Simulation summary

ScZr2H5 (P3m1) | r2SCAN | ρ 4.76 g/cc | atomisation energy per atom 3.98 eV atom⁻¹ | DOS at the Fermi level 0.27 per eV per atom
NbTiN2 (P-6m2) | r2SCAN | lowest optical phonon frequency at Γ (imaginary shown as negative) 188.2 cm-1 | ab-plane electron-phonon resistivity at 300 K 57.35 micro-ohm cm | phonon-limited resistivity along the c axis at 300 K 120.2 micro-ohm cm | λ_ep 0.795 | electron mean free path at 300 K 2.465 nm
PbBe3O4 (P-62c) | PBE0@PBE | calculated E_g (direct) 5.275 eV
LiBr (F-43m) | r2SCAN (remark: doubtful) | cell volume per atom 24.8 Å³/atom; vs experiment: LiBr (Fm-3m): volume = 20.81 Å³/atom (diffraction)
Zn-doped GaSb (10^19.3 cm⁻³) grown at 500 °C with an anion share of 0.55 | r2SCAN (remark: in holes, at the solubility limit) | log10 of the maximum achievable doping in cm⁻³ 20.62
InGa3AsP3 (Cm) | r2SCAN | ion-clamped dielectric constant (r²SCAN) 10.01
LuSeCl (P21/m) | r2SCAN | ρ 6.39 g/cc | ΔE vs. competing phases 59 meV/atom | atomisation energy per atom 4.96 eV atom⁻¹
Be2Li2O3 (Pnnm) | r2SCAN | cell volume per atom 7.3 Å³/atom
Rb2SiF6 (P-3m1) | r2SCAN | ρ 3.87 g/cc | ΔE vs. competing phases 7 meV/atom | atomisation energy per atom 4.68 eV atom⁻¹; vs experiment: Rb2SiF6 (Fm-3m): density = 3.332 g/cm³
Cd2Ga5As5I4 (Imm2) | HSE06 | calculated bandgap energy 0.74 eV
Mn7ReN2 (P4/mmm) | r2SCAN | total magnetic moment per atom 0.83 μB/atom
LiCrMoO4 (C2221) | r2SCAN+U | calculated bandgap energy 1.72 eV
In2ZnTe2Se2 (C2) | r2SCAN | calculated bandgap energy 1.09 eV
Sn3Pt2OsZr3 (P-62m) | PBE | ρ 11.17 g/cc | ΔE vs. competing phases 116 meV/atom | atomisation energy per atom 5.99 eV atom⁻¹ | DOS at the Fermi level 0.44 per eV per atom
BiI3 (P-31m), sheet, 2 layers | PET-MAD-S 1.6+D3(BJ) (machine-learned potential) | cleaving energy 0.19 J/m²
β-Nb2C (P-31m) | r2SCAN | ρ 7.80 g/cc | ΔE vs. competing phases 21 meV/atom | atomisation energy per atom 7.40 eV atom⁻¹ | DOS at the Fermi level 0.37 per eV per atom; vs experiment: Nb2C (hexagonal): density = 7.8 g/cm³ (298 K); Nb2C (hexagonal, P63/mmc): cohesive energy = 8.1 eV per atom (atomization energy from thermochemical data at 298 K)
AlGe3Si6 (Imm2) | r2SCAN | total magnetic moment per atom 0.00 μB/atom
BiBr2F (Immm) | an optimally tuned hybrid (PBE-based) | optimally tuned short-range exact-exchange fraction 37.1 % | quadratic spread of the Wannier function used to tune the functional 1.70 Å²
OsRe2Si2 (I4/mmm) | PBEsol | cell volume per atom 13.1 Å³/atom
15R-ZnS (R3m) | r2SCAN | E_f -0.98 eV atom⁻¹; vs experiment: ZnS (β, F-43m): formation enthalpy = -203 kJ/mol
W2Ag3Na3O6F6 (R-3) | r2SCAN+rVV10 | rigidity modulus 15 GPa | modulus of elasticity 41 GPa
InAuTe2 (I-42m) | HSE06 | calculated minimum direct band gap 1.89 eV
CdPtSr (Pnma) | r2SCAN | E_f -0.76 eV atom⁻¹
SnMgO2 (P4mm) | revTPSS | calculated bandgap energy 1.50 eV